HSE06 + SOC gives hole transport in SbO5As in C2/c, #15 a highest power factor over relaxation time (300 K) of 12 ×10¹⁰ W/(m K² s), a highest power factor over relaxation time (600 K) of 15 ×10¹⁰ W/(m K² s) and a highest power factor over relaxation time (900 K) of 16 ×10¹⁰ W/(m K² s).
r2SCAN gives WTi20Sc6C26 in Imm2, #44 a bulk modulus of 233 GPa.
MACE-MPA-0 (machine-learned potential) gives Sn3Ba2O8 in C2/m, #12 a formation energy of -2.2 eV/atom.
HSE06 predicts that UNiNaS3 in Cmcm, #63 has a computed least direct gap of 1.54 eV.
r²SCAN + SOC predicts that electrons in Li2P2S6 in C2/m has a highest power factor over relaxation time (300 K) of 6.2 ×10¹⁰ W/(m K² s), a highest power factor over relaxation time (600 K) of 18 ×10¹⁰ W/(m K² s) and a highest power factor over relaxation time (900 K) of 26 ×10¹⁰ W/(m K² s).
r2SCAN predicts that Ga4PdY in Cmcm, #63 has a mean Bader charge (Y) of 1.64 e, a mean Bader charge (Pd) of -1.11 e and a mean Bader charge (Ga) of -0.13 e.
r2SCAN predicts that the (001) face of Al8Au4SrSi in P4mm, #99 (terminated by a half layer of Sr, with Si beneath and, on the other side, terminated by a half layer of Sr, with Au beneath) has a mean surface energy of 1.10 J/m² and a mean tensile surface stress averaged over directions of 0.8 N/m.
HSE06 predicts that an Al_Si center in TiSrSiO5 in C2/c, #15 (remark: further charges may be stable) has a transition level above valence band (+3/-1) of 1.03 eV and a transition level below conduction band (+3/-1) of 3.49 eV.
r²SCAN+rVV10 predicts that Pm-3n W(111)/Fd-3m Ge(111) (remark: this method failed a lab check: work of separation) has a work of separation of 3.86 J/m².
r²SCAN+rVV10 gives C11H9F3RuS in P-1 an energy above hull of 289 meV/atom, a cohesive energy of 4.97 eV/atom and a density of 2.08 g/cm³.
r2SCAN gives boron nitride in R3m, #160 a lowest optical phonon at the zone centre (negative if imaginary) of 294.9 cm⁻¹, a mean electronic relative permittivity of 4.470, a long-wavelength refractive index (mean over directions) of 2.114 and a birefringence (extraordinary less ordinary index) of 0.018. When BN (cubic) is measured, the electronic permittivity is 4.5 (polycrystal, 298 K, hot-pressed compact of crystallites, infrared reflectivity oscillator analysis). When BN (hexagonal layered (hBN), P63/mmc) is measured, the size of the birefringence is 0.9 (single crystal, at 250 nm, optically negative, imaging spectroscopic ellipsometry). When BN (zinc blende, F-43m) is measured, the refractive index is 2.1 (300 K, infrared).
r2SCAN predicts that Cs4Cu3Ag in Pmm2 (+2% biaxial strain in the (001) plane, other dimensions held) has a lowest optical phonon at the zone centre (negative if imaginary) of 14.04 cm⁻¹.
r2SCAN predicts that Na2RbSi17 in Fd-3m, #227 has a states at the Fermi level per eV per atom of its element (Si 3p) of 0.19.
EV93 gives Ga4CaO7 in C2/c, #15 (+0.5% uniaxial deformation along [010]) a computed band gap of 3.2 eV.
PBE predicts that montebrasite (LiAlPO5H) has a volume of 9 Å³/atom. In the lab, it shows a volume of 8.90 Å³/atom (diffraction).
r2SCAN predicts that PuMg3Li2O6 in C2/m, #12 has a site moments (Pu) of 3.53 μB.